Compound  Symmetry  Case  Theory  Remark  Result  lab value
C18H22N4O4  P-1, triclinic  -  r²SCAN+rVV10  -  convex hull distance ΔE_hull 196 meV/atom; cohesion energy 4.81 eV per atom; mass density 1.44 g/cm³  -
amorphous Co69B18Zr13  -  -  r2SCAN  a learned potential made the glass  ρ 8.030 g/cm³; formation energy -0.084 eV per atom  -
ScNi  Pm-3m  -  RPBE  -  unit-cell edge length a 3.203 angstrom  a = 3.171 Å (diffraction)
CsRbNa2Cd2O4  Cm, monoclinic  -  LMBJ  doubtful  harmonic mean of the directional hole effective masses 4.118 mₑ  -
BiGaSe3  Ama2  -  r²SCAN shifted to the HSE06 gap + SOC  -  n(0) 3.12; electronic part of the relative permittivity (ε_el) 9.75; index of refraction at 589 nm 4.11; long-wavelength birefringence 0.080; birefringence Δn at 589 nm 0.374; lowest photon energy with direct absorption coefficient α_dir ≥ 1 μm⁻¹ 1.78 eV  -
Hf2S  P6_3/mmc, hexagonal  -  r²SCAN+rVV10  -  average DOS within approximately ±0.4 eV of the Fermi level 0.429 states/eV per atom  -
Ti4GePN2  P-6m2, hexagonal  -  PBEsol  without LO-TO splitting  highest Γ-point phonon frequency 583 cm-1  -
Mg2BC  P63/mmc  -  r2SCAN  -  formation energy from the elements 0.07 eV per atom  -
VSbO4  Pnna, orthorhombic  -  r2SCAN  -  formation energy from the elements -2.06 eV per atom  -
NpAsTe  P4/nmm, tetragonal  -  BEEF-vdW  -  magnetic moment 1.21 μB per atom  -
Ca2FePdO6  P21/c  -  r²SCAN+U  -  largest sphere-integrated spin magnetic moment 3.57 μ_B; energy of the most stable non-altermagnetic spin configuration with respect to the most stable altermagnetic one -19 meV per magnetic atom  -
La2Ir5Si4  Fmmm, orthorhombic  193Ir Mössbauer spectrum  r2SCAN  -  average isomer shift relative to Ir metal 0.12 mm/s  -
TiV2MoO6  R3, rhombohedral  -2.4% equibiaxial strain in (11-20)  PET-OMat-S (machine-learned potential)  -  lowest optical phonon frequency at Γ (imaginary shown as negative) 197.3 cm-1  -
MnZnSn4  I4/mcm, tetragonal  -  r2SCAN  -  shortest Mn–Zn distance 2.81 angstrom; shortest Mn–Sn distance 2.90 angstrom  -
Cs2ZnHfS4  Fddd  -  r²SCAN+rVV10  -  average Bader volume per Cs atom 39.6 Å3; average Bader volume per Zn atom 13.4 Å3; average Bader volume per Hf atom 14.4 Å3; average Bader volume per S atom 36.6 Å3  -
K5BiO5  C2/m, monoclinic  -  TASK  -  conduction-band effective mass 1.21 mₑ  -